DFT results

| compound | space group | system | functional | remark | result | experimental value |
|---|---|---|---|---|---|---|
| hexagonal Pd$_{2}$Si(0001) on tetragonal WSi$_{2}$(101) | - | - | r2SCAN+rVV10 | - | ideal work of separation 3.08 J m⁻²; d$_{min}$ (film–substrate) 2.28 Å; contact potential difference Φ(Pd$_{2}$Si) − Φ(WSi$_{2}$) -0.52 eV | - |
| Rb$_{2}$CaMgSb$_{2}$ | P$\bar{4}$m2 | +1% strain applied along the [001] axis | r²SCAN | - | energy relative to the unstrained structure 0.279 meV per atom; stress along the uniaxial loading direction (positive for tension) 0.252 GPa | - |
| RhTaO4 | P2 | - | HSE | - | calculated E$_{g}$ 2.89 eV | - |
| Ti$_{5}$SiB$_{2}$ | I4/mcm | - | r²SCAN | - | magnon band width 616 meV | - |
| GaAs0.875Sb0.125/In0.25Al0.75P0.9375Sb0.0625 on GaAs(110) | - | - | HSE06 + SOC | - | E$_{c}$(In$_{0.25}$Al$_{0.75}$P$_{0.9375}$Sb$_{0.0625}$) - E$_{c}$(GaAs$_{0.875}$Sb$_{0.125}$) 0.021 eV; E$_{v}$(GaAs$_{0.875}$Sb$_{0.125}$) - E$_{v}$(In$_{0.25}$Al$_{0.75}$P$_{0.9375}$Sb$_{0.0625}$) 0.819 eV; calculated band gap of GaAs$_{0.875}$Sb$_{0.125}$ 1.073 eV; calculated band gap of In$_{0.25}$Al$_{0.75}$P$_{0.9375}$Sb$_{0.0625}$ 1.914 eV | - |
| HoPt$_{7}$Ge$_{2}$ | I4/mmm | - | isotropic Eliashberg theory in r2SCAN | - | T$_{c}$ obtained from the isotropic Eliashberg equations with the r²SCAN functional 0.0 K | - |
| PuSb$_{2}$ | Cmce | - | optPBE-vdW | - | net magnetic moment μ 1.66 μB/atom | - |
| LaCuGa | Pnma | - | r²SCAN | - | interband contribution to ε$_{2}$ at 3 eV 10; interband contribution to ε$_{2}$ at 5 eV 7.5 | - |
| FeNiAl12 | Amm2 | - | r²SCAN | - | volume magnetization μ$_{0M}$ 0.008 T | - |
| MnTa$_{3}$S$_{6}$ | P6$_{3}$22 | - | r²SCAN | - | Mn 3d partial density of states at the Fermi level per eV per Mn atom 0.16; Ta 5d partial density of states at the Fermi level per eV per Ta atom 0.64; S 3p partial density of states at the Fermi level per eV per S atom 0.082 | - |
| HgCdS$_{2}$(010) slab | Pna2$_{1}$ | outermost layer HgCdS$_{2}$, subsurface HgCdS$_{2}$, from the bulk band edges | r2SCAN+rVV10 | - | surface ionization potential (IP) 5.85 eV | - |
| C$_{6}$H$_{5}$O$_{3}$PSn | Cc | - | r2SCAN+rVV10 | - | shear elastic modulus 8.9 GPa; Young modulus 21.9 GPa; Poisson ratio 0.23; calculated density 2.49 g/cc; inverse volume compressibility 10.4 GPa; universal anisotropy index (5G_V/G$_{R}$ + K$_{V}$/K$_{R}$ − 6) 3.4 | - |
| WMn2P12 | C2/c | - | r²SCAN | - | shear elastic modulus 134 GPa; Young modulus 312 GPa | - |
| Al$_{2}$CO | I$\bar{4}$2d | - | r²SCAN | signs depend on the cell's orientation | piezoelectric polarisation per unit strain, e$_{14}$ -0.21 C/m2; piezoelectric polarisation per unit strain, e$_{36}$ -0.16 C/m2 | - |
| C$_{10}$H$_{11}$NO$_{2}$ | P$\bar{1}$ | - | r2SCAN+rVV10 | - | energy above the convex hull 146 meV per atom; cohesive energy E$_{c}$ 4.96 eV per atom; calculated density 1.44 g/cc | - |
| La$_{2}$InGa(110) slab | Fm$\bar{3}$m | 8.1 Å thin film | GGA-PBEsol | - | surface energy γ 0.94 J m⁻² | - |
| double perovskite LiSm$_{2}$OsO$_{6}$ | - | temperature: 600 K | r²SCAN | - | lattice thermal conductivity κ$_{L}$ 2.0 W/(m·K); isotopically pure lattice thermal conductivity 2.0 W/(m·K); lattice thermal conductivity of a polycrystal with 100 nm grains 1.7 W/(m·K); thermal diffusivity due to phonons 0.61 mm²/s; isochoric heat capacity per unit volume 3.27 MJ/(m³ K); anharmonic phonon linewidth as a percentage of phonon frequency (weighted by heat capacity) 7.6 | - |
| HgSnSe | P4/nmm | - | GGA-PBEsol | - | ΔH$_{f}$ -0.29 eV per atom | - |
| FeTh$_{2}$S$_{5}$ | C2/c | - | r²SCAN | - | critical temperature for antiferromagnetic order 143 K; magnetic transition temperature (MFA) 217 K; Weiss temperature -197 K; magnon band width 32 meV; maximum spin wave speed c$_{max}$ 17 km s⁻¹; minimum spin-wave velocity 8.4 km s⁻¹ | - |
| Zr$_{10}$Al$_{3}$Sb$_{3}$ | P$\bar{6}$2m | - | r²SCAN | - | interband contribution to ε$_{2}$ at 0.5 eV 36; interband contribution to ε$_{2}$ at 0.75 eV 37; interband contribution to ε$_{2}$ at 1 eV 30; interband contribution to ε$_{2}$ at 1.25 eV 29; interband contribution to ε$_{2}$ at 1.5 eV 25; interband contribution to ε$_{2}$ at 2 eV 22 | - |
| LiAgIn$_{2}$Te$_{4}$ | I$\bar{4}$ | - | the study of doping limits (r2SCAN, against HSE06's band edges) | - | n-type doping limit (E$_{CBM}$ − E$_{F}$) 0.33 eV; p-type doping limit relative to the valence band maximum 0.13 eV | - |
| D022 VNi$_{3}$ | - | neutral Ni vacancy (Vac$_{Ni}$), Wyckoff position 2b (0, 0, 0.5), in the Ni-rich limit | r²SCAN | - | E$_{f}$ (unrelaxed) 1.74 eV; total magnetic moment change ΔM 0.0 μB | - |
| α-Bi$_{2}$Te$_{3}$ | - | temperature: 300 | HSE06+D3 | - | lattice contribution to the thermal conductivity at 300 K, maximum over all directions (Boltzmann transport, HSE06) 2.55 W/(m·K); directionally averaged lattice thermal conductivity κ$_{L}$ of the isotopically pure crystal at 300 K from the HSE06 phonon BTE 2.21 W/(m·K); HSE06-BTE ratio of four-phonon to total scattering for heat-conducting modes at T = 300 K 9.2 %; Λ$_{50}$ at 300 K (phonon BTE, HSE06) 20.9 nm; a-axis lattice thermal conductivity at 300 K (BTE, HSE06) 2.55 W/(m·K); BTE-calculated LTC along the b axis at 300 K using HSE06 2.55 W/(m·K) | thermal conductivity 1.37 W/(m K) (in the basal plane, 300 K, less the electrons' part, electronic and bipolar parts taken off compiled measurements) |
| CoAsS | P2$_{1}$3 | - | r2SCAN + SOC | The undoped crystal's own electrons and holes change the coefficient by 10 μV/K or more up to 10¹⁸ per cm³ at 900 K, and the second set's often at heavier doping and lower temperature too. Those values hang on the gap, and on giving electrons and holes the same relaxation time. r2SCAN usually makes a gap too narrow. HSE06 gives these bands a gap of 1.72 eV | Seebeck coefficient at zero doping and 600 K with 1/τ(E) ∝ DOS(E) 797 μV/K; Seebeck coefficient at zero doping and 900 K with 1/τ(E) ∝ DOS(E) 450 μV/K | - |